Measured properties

BaNaP3O9 (P212121, 56 atoms per cell, diffraction) | measured | volume of the unit cell 785.2 Å³
C3HCl2 (P21/c, 24 atoms per cell, 200 K, diffraction) | measured | volume of the unit cell 378.9 Å³
TaC (Fm-3m, Z = 4, polycrystal, X-ray diffraction) | measured | volume of the unit cell 88.32 Å³
Th2Zn17 (R-3m, hexagonal axes, 57 atoms per cell, diffraction) | measured | volume of the unit cell 932.1 Å³
C5H3Cl2OP (P21, 48 atoms per cell, 293 K, diffraction) | measured | volume of the unit cell 696.4 Å³
TaFeGe (Pnma, 12 atoms per cell, single crystal, single-crystal X-ray diffraction) | measured | volume of the unit cell 171.1 Å³
PtO (tetragonal, P42/mmc, Z = 2) | measured | volume of the unit cell 49.35 Å³
K2PdCl6 (cubic, Fm-3m, Z = 4) | measured | volume of the unit cell 929.7 Å³
KCrS2 (F5_1, R-3m, hexagonal axes, Z = 3) | measured | volume of the unit cell 237.6 Å³
TiSe (NiAs type, P63/mmc, 4 atoms per cell) | measured | volume of the unit cell 68.57 Å³
CaWO4 (scheelite, I41/a, 24 atoms per cell, 303 K, X-ray powder diffraction) | measured | volume of the unit cell 312.8 Å³
Ta2CrO6 (P42/mnm, Z = 2, diffraction) | measured | volume of the unit cell 209.5 Å³
KSO3 (P321, 30 atoms per cell, diffraction) | measured | volume of the unit cell 531.1 Å³
H4C3NO (P21/c, Z = 4, 173 K, diffraction) | measured | volume of the unit cell 310.9 Å³
TaFe2 (C14, P63/mmc, Z = 4) | measured | volume of the unit cell 158 Å³
ReBe22 (ReBe22 type, Fd-3m, Z = 8) | measured | volume of the unit cell 1537 Å³
C11H19N3O3 (P1, Z = 1, 160 K, diffraction) | measured | volume of the unit cell 317.2 Å³
C6H5DyO8 (P-1, 40 atoms per cell, 293 K, diffraction) | measured | volume of the unit cell 409.3 Å³
PI3 (hexagonal, P63, 8 atoms per cell, single crystal, rotating-crystal X-ray diffraction) | measured | volume of the unit cell 326.2 Å³
K2SrVB5O12 (P21, Z = 2, 296 K, diffraction) | measured | volume of the unit cell 545 Å³
AgIO4 (H0_4 type, I41/a, 24 atoms per cell) | measured | volume of the unit cell 348.2 Å³
CaTiO3 (Pnma, 20 atoms per cell, powder XRD) | measured | volume of the unit cell 223.7 Å³
SmRu2 (MgZn2 type (C14), P63/mmc, 12 atoms per cell) | measured | volume of the unit cell 217.3 Å³
La2Rh7 (Ce2Ni7 type, P63/mmc, Z = 4, X-ray diffraction) | measured | volume of the unit cell 634.7 Å³
TiGa3 (I4/mmm, Z = 2, diffraction) | measured | volume of the unit cell 125.4 Å³
BaY2NiO5 (Immm, Z = 2, 294 K, diffraction) | measured | volume of the unit cell 245.3 Å³
La3TiBi5 (P63/mcm, Z = 2, 293 K, diffraction) | measured | volume of the unit cell 526.6 Å³
As3Pb5ClO9 (P63/m, Z = 2, diffraction) | measured | volume of the unit cell 650.9 Å³
Cu (Fm-3m, 4 atoms per cell, diffraction) | measured | volume of the unit cell 47.24 Å³
Ba3Fe2TeO9 (alloy, P63/mmc, 30 atoms per cell, 3 K, neutron powder diffraction) | measured | volume of the unit cell 406.3 Å³
CsAsSe2 (Pbca, Z = 8, diffraction) | measured | volume of the unit cell 1089 Å³
PrNiO3 (Pnma, 20 atoms per cell, diffraction) | measured | volume of the unit cell 222.4 Å³